- Ti<sub>4</sub>Ni<sub>4</sub>Ge<sub>7</sub> (space group I4/mmm): PBEsol+DMFT at 600 K with a fixed double counting magnetic-ion contribution to the states at the poorer edge of the DMFT gap (0 if there is no gap or a wide band sets it) 0.00 %, electronic heat capacity coefficient by DMFT 26.7 mJ/(mol K²)
- Ti<sub>3</sub>Mn<sub>5</sub>Al (space group C2/m), double counting: fixed, bands: r2scan, kelvin: 600: r2SCAN+DMFT at 600 K with a fixed double counting magnetic-ion contribution to the states at the poorer edge of the DMFT gap (0 if there is no gap or a wide band sets it) 0.00 %, electronic heat capacity coefficient by DMFT 29.7 mJ/(mol K²)
- CoNi<sub>5</sub>Si<sub>3</sub> (space group Pnma): r2SCAN+DMFT at 600 K with a fixed double counting magnetic-ion contribution to the states at the poorer edge of the DMFT gap (0 if there is no gap or a wide band sets it) 0.00 %, electronic heat capacity coefficient by DMFT 7.2 mJ/(mol K²)
- Ho2NiSi (space group P21/m): r2SCAN+DMFT at 600 K with a fixed double counting (remark: 4f levels left out) magnetic-ion contribution to the states at the poorer edge of the DMFT gap (0 if there is no gap or a wide band sets it) 0.00 %, electronic heat capacity coefficient by DMFT 3.80 mJ/(mol K²)
- Ta<sub>6</sub>Co<sub>16</sub>Ge<sub>7</sub> (space group Fm-3m): r2SCAN+DMFT at 600 K with a fixed double counting magnetic-ion contribution to the states at the poorer edge of the DMFT gap (0 if there is no gap or a wide band sets it) 0.00 %, electronic heat capacity coefficient by DMFT 93.4 mJ/(mol K²)
- V2GaC (space group P63/mmc): PBEsol+DMFT at 600 K with a fixed double counting magnetic-ion contribution to the states at the poorer edge of the DMFT gap (0 if there is no gap or a wide band sets it) 0.00 %, electronic heat capacity coefficient by DMFT 6.72 mJ/(mol K²)
- V<sub>9</sub>InSn<sub>2</sub> (space group P-3c1), double counting: fixed, bands: pbesol, kelvin: 600: PBEsol+DMFT at 600 K with a fixed double counting magnetic-ion contribution to the states at the poorer edge of the DMFT gap (0 if there is no gap or a wide band sets it) 0.00 %, electronic heat capacity coefficient by DMFT 60 mJ/(mol K²)
- ScCoGa (space group P-62m), double counting: fixed, bands: pbesol, kelvin: 600: PBEsol+DMFT at 600 K with a fixed double counting magnetic-ion contribution to the states at the poorer edge of the DMFT gap (0 if there is no gap or a wide band sets it) 0.00 %, electronic heat capacity coefficient by DMFT 6.9 mJ/(mol K²)
- NaFe<sub>4</sub>Sb<sub>12</sub> (space group P2/m): r2SCAN+DMFT at 600 K with a fixed double counting magnetic-ion contribution to the states at the poorer edge of the DMFT gap (0 if there is no gap or a wide band sets it) 0.00 %, electronic heat capacity coefficient by DMFT 54 mJ/(mol K²) [expt.: NaFe4Sb12 (Im-3): Sommerfeld coefficient = 145 mJ/(mol K²) (below 14 K, from the heat capacity, on a polycrystal)]
- Ti<sub>4</sub>AlSb<sub>2</sub> (space group I4/mcm): r2SCAN+DMFT at 600 K with a fixed double counting magnetic-ion contribution to the states at the poorer edge of the DMFT gap (0 if there is no gap or a wide band sets it) 0.00 %, electronic heat capacity coefficient by DMFT 32.62 mJ/(mol K²)
- Ti2CAs (space group P63/mmc): r2SCAN+DMFT at 600 K with a fixed double counting magnetic-ion contribution to the states at the poorer edge of the DMFT gap (0 if there is no gap or a wide band sets it) 0.00 %, electronic heat capacity coefficient by DMFT 6.76 mJ/(mol K²)
- Mn<sub>3</sub>NiSi<sub>4</sub> (space group P2<sub>1</sub>), double counting: fixed, bands: pbesol, kelvin: 600: PBEsol+DMFT at 600 K with a fixed double counting magnetic-ion contribution to the states at the poorer edge of the DMFT gap (0 if there is no gap or a wide band sets it) 0.00 %, electronic heat capacity coefficient by DMFT 37.6 mJ/(mol K²)